First-principles data

According to PBEsol, harmonic, at constant volume, Tl₃NaSe₄ (I422, No. 97) (element: Na) has a harmonic lattice specific heat at 298 K computed with the PBEsol functional of 195.2 J/(mol K). At the PET-OMAD-S (machine-learned potential) level, Ti2FeRe (P4/mmm) shows a mean linear expansion coefficient α at room temperature of 7.659 ppm/°C, a Grüneisen constant γ at room temperature of 1.665, an isobaric heat capacity at room temperature of 92.36 J/(mol K) and an entropy at 298.15 K of 110.92 J/(mol K). In experiments on RbBr (Fm-3m), the linear thermal expansion coefficient is 36.98 10⁻⁶/K (rock-salt, single crystal, 270 K, interferometry), the Grüneisen parameter is 1.46 (NaCl structure, high-temperature limit), the heat capacity is 12.68 cal/(mol K) (298 K) and the standard entropy is 110 J/(mol K) (298.15 K, evaluated compilation). At the PBE level, B1 RbBr shows a mean linear expansion coefficient α at room temperature of 43.80 ppm/°C, a Grüneisen constant γ at room temperature of 1.650, an isobaric heat capacity at room temperature of 52.68 J/(mol K) and an entropy at 298.15 K of 111.50 J/(mol K). According to PBEsol, C15 Pt₂Na has a wavenumber of the lowest-lying optical phonon at the Brillouin zone centre (negative if imaginary) of 73.11 cm^-1, a mean linear expansion coefficient α at room temperature of 9.537 ppm/°C, a Grüneisen constant γ at room temperature of 1.767, an isobaric heat capacity at room temperature of 73.56 J/(mol K) and an entropy at 298.15 K of 112.41 J/(mol K).